DFT results

InTe (R-3m) / r²SCAN+rVV10 (remark: without LO-TO splitting) / highest phonon wavenumber at q = 0 (without LO–TO splitting) 206 cm⁻¹
AlIn3N2PAs (P1, no. 1), -2% uniaxial strain along [001] / PET-MAD-S 1.6 (machine-learned potential) (remark: without LO-TO splitting) / highest phonon wavenumber at q = 0 (without LO–TO splitting) 649 cm⁻¹
AgSn5 (Cmmm, no. 65) / PET-OMat-S (machine-learned potential) (remark: without LO-TO splitting) / highest phonon wavenumber at q = 0 (without LO–TO splitting) 104 cm⁻¹
stannous carbonate (Pnma, no. 62) / r²SCAN+rVV10 (remark: has imaginary modes; without LO-TO splitting) / highest phonon wavenumber at q = 0 (without LO–TO splitting) 1499 cm⁻¹
Na2NbVS4 (P-6m2) / r2SCAN (remark: without LO-TO splitting) / highest phonon wavenumber at q = 0 (without LO–TO splitting) 429 cm⁻¹
LaNiSiN (P4/nmm, no. 129) / PBEsol (remark: without LO-TO splitting) / highest phonon wavenumber at q = 0 (without LO–TO splitting) 742 cm⁻¹
PtAu2 (C2/m, no. 12) / EAM (force field) (remark: without LO-TO splitting) / highest phonon wavenumber at q = 0 (without LO–TO splitting) 136 cm⁻¹
protactinium(V) chloride (C2/c, no. 15) / r²SCAN+rVV10 (remark: without LO-TO splitting) / highest phonon wavenumber at q = 0 (without LO–TO splitting) 357 cm⁻¹
Ti2Fe3P2 (R3m, no. 160), on the lattice of Ti2Ru3P2 / HSE06 (remark: without LO-TO splitting) / highest phonon wavenumber at q = 0 (without LO–TO splitting) 322 cm⁻¹
Nb2GaC (R3m) / r2SCAN (remark: without LO-TO splitting) / highest phonon wavenumber at q = 0 (without LO–TO splitting) 628 cm⁻¹
Zn2SeTe (R3m, no. 160), +3% biaxial strain in the (0001) plane, other dimensions held / PBEsol (remark: without LO-TO splitting) / highest phonon wavenumber at q = 0 (without LO–TO splitting) 201 cm⁻¹
Zr3FeRh2 (P4/mmm) / PBEsol (remark: without LO-TO splitting) / highest phonon wavenumber at q = 0 (without LO–TO splitting) 214 cm⁻¹
Na2GdCl5 (Pnma, no. 62) / r2SCAN (remark: without LO-TO splitting) / highest phonon wavenumber at q = 0 (without LO–TO splitting) 274 cm⁻¹
HfFeGa5 (P4/mmm, no. 123), -2.4% uniaxial strain along [100] / HSE06 (remark: without LO-TO splitting) / highest phonon wavenumber at q = 0 (without LO–TO splitting) 325 cm⁻¹
Nb2V2C3 (C2/m, no. 12) / r2SCAN (remark: without LO-TO splitting) / highest phonon wavenumber at q = 0 (without LO–TO splitting) 711 cm⁻¹
Zn2SnTe2Se2 (P2, no. 3), at 4 GPa / N12 (remark: without LO-TO splitting) / highest phonon wavenumber at q = 0 (without LO–TO splitting) 230 cm⁻¹
LuAl (Pm-3m, no. 221), +1.6% uniaxial strain along [001], other dimensions held / r2SCAN (remark: without LO-TO splitting) / highest phonon wavenumber at q = 0 (without LO–TO splitting) 237 cm⁻¹
InGaSTe (Ima2, no. 46) / PET-OMat-S (machine-learned potential) (remark: without LO-TO splitting) / highest phonon wavenumber at q = 0 (without LO–TO splitting) 273 cm⁻¹
rock-salt CoO (Fm-3m) / MS2 (remark: without LO-TO splitting) / highest phonon wavenumber at q = 0 (without LO–TO splitting) 425 cm⁻¹ [experiment: highest zone-centre phonon 336 cm⁻¹ (at room temperature, by infrared reflectivity, on a single crystal)]
MnFeCoNi (P3m1, no. 156) / MEAM (force field) (remark: without LO-TO splitting) / highest phonon wavenumber at q = 0 (without LO–TO splitting) 290 cm⁻¹
YTeBr (Pmmn, no. 59) / PET-MAD-S 1.6+D3(BJ) (machine-learned potential) (remark: without LO-TO splitting) / highest phonon wavenumber at q = 0 (without LO–TO splitting) 196 cm⁻¹
RbCu3SSe (P3m1, no. 156) / PBEsol (remark: without LO-TO splitting) / highest phonon wavenumber at q = 0 (without LO–TO splitting) 414 cm⁻¹
RaCu2Cl6 (Immm, no. 71), on the lattice of RaAg2Cl6 / PET-MAD-S 1.6 (machine-learned potential) (remark: without LO-TO splitting) / highest phonon wavenumber at q = 0 (without LO–TO splitting) 312 cm⁻¹
Sr2ScAlSe5 (Cmc2_1, no. 36) / r²SCAN+rVV10 (remark: without LO-TO splitting) / highest phonon wavenumber at q = 0 (without LO–TO splitting) 429 cm⁻¹
strontium metaniobate (Pbam, no. 55) / r2SCAN (remark: without LO-TO splitting) / highest phonon wavenumber at q = 0 (without LO–TO splitting) 863 cm⁻¹
Mn5PdCo6 (Cmmm, no. 65) / MACE-MPA-0 (machine-learned potential) (remark: without LO-TO splitting) / highest phonon wavenumber at q = 0 (without LO–TO splitting) 254 cm⁻¹
Ba3Lu4O9 (R3), +2.4% biaxial strain in the (10-10) plane, other dimensions held / r2SCAN (remark: without LO-TO splitting) / highest phonon wavenumber at q = 0 (without LO–TO splitting) 642 cm⁻¹
RbKCaH4 (I4mm, no. 107) / BEEF-vdW (remark: without LO-TO splitting) / highest phonon wavenumber at q = 0 (without LO–TO splitting) 1118 cm⁻¹
4H-germanium, -2.4% uniaxial strain along [11-20], other dimensions held / Tersoff (force field) (remark: without LO-TO splitting) / highest phonon wavenumber at q = 0 (without LO–TO splitting) 347 cm⁻¹ [experiment: unstrained Ge (diamond cubic, Fd-3m): highest zone-centre phonon 300.5 cm⁻¹ (300 K, micro-Raman spectroscopy)]
strontium dioxide (C2/c, no. 15) / r2SCAN (remark: without LO-TO splitting) / highest phonon wavenumber at q = 0 (without LO–TO splitting) 887 cm⁻¹ [experiment: SrO2 (I4/mmm): highest zone-centre phonon 865 cm⁻¹ (powder, Raman)]
mercuric peroxide (Pa-3, no. 205) / LDA (remark: without LO-TO splitting) / highest phonon wavenumber at q = 0 (without LO–TO splitting) 796 cm⁻¹
LaZnGe2 (P2_1/m, no. 11) / SevenNet-0 (machine-learned potential) (remark: without LO-TO splitting) / highest phonon wavenumber at q = 0 (without LO–TO splitting) 218 cm⁻¹